According to DFT (r2SCAN), PbTiF6 [R-3m] (remark: without LO-TO splitting) has an ω_max(Γ) of 625 cm-1.

According to hybrid DFT (HSE06), ordered Zr₀.₅Ti₀.₅Se₂ [No. 13] has a calculated energy gap of 0.5 eV.

When ZnS (F-43m) is measured, the volume is 20.51 Å³/atom (diffraction). According to DFT (LDA), sphalerite (zinc(II) sulfide) has a cell volume per atom of 19 Å3/atom.

At the r²SCAN+U level, TcWNa₂O₆ [No. 14] shows a max. atomic moment of 1.50 μ_B, a volume magnetization μ0M of 0.00 T and an E(lowest non-FM order) − E(FM) of -148 meV per magnetic atom.

According to DFT (PBEsol), MgGeS3 [R-3] has a calculated energy gap of 0.8 eV.

At the DFT (r2SCAN) level, orthorhombic CoLa₂O₄ shows a theoretical density of 6.90 g cm⁻³, a formation energy with respect to competing phases of 26 meV per atom and an energy of cohesion of 6.37 eV/atom.

Experimentally, MgSiO3 (Pnma) has a shear modulus of 177 GPa (Brillouin scattering). Experimentally, MgSiO3 (phase not stated) has a Young's modulus of 90 GPa (ceramic). At the DFT (PBE) level, magnesium metasilicate [No. 62] shows an elastic shear modulus of 156 GPa and an elastic modulus (E) of 382 GPa.

According to r²SCAN, of the electrons alone, at long wavelengths, Ag₂IF·H₂O [No. 4] has a birefringence magnitude of 0.379 and a refraction index of 2.136.

At the DFT (PBE) level, Mn₂BiLaO₆ [No. 44] shows an E_f of -2.0 eV/atom.

According to DFT (r2SCAN), CsGeF₃ [No. 160] has a high-frequency dielectric constant of 2.45, a lowest zone-centre optical mode frequency of 31 cm-1 and a highest Γ-point phonon frequency including LO–TO splitting of 548 cm-1.

According to r²SCAN+rVV10, PdBiTe [No. 156] has a current spin polarization P (majority minus minority) of 0.0 %, an rms group velocity of electrons at the Fermi energy of 8.40 10⁵ m/s, a lowest Drude plasma frequency in any crystal direction of 4.77 eV, a ρλ of 13.4 10⁻¹⁶ Ω m², a ρλ along the best axis of 11.7 10⁻¹⁶ Ω m² and a ρλ figure of merit along the least favorable axis of 18.9 10⁻¹⁶ Ω m².

At the DFT (r2SCAN) level, YLa [No. 59] shows a theoretical density of 5.37 g cm⁻³, an energy of cohesion of 3.97 eV/atom and a Fermi-level density of states of 1.481 per eV per atom.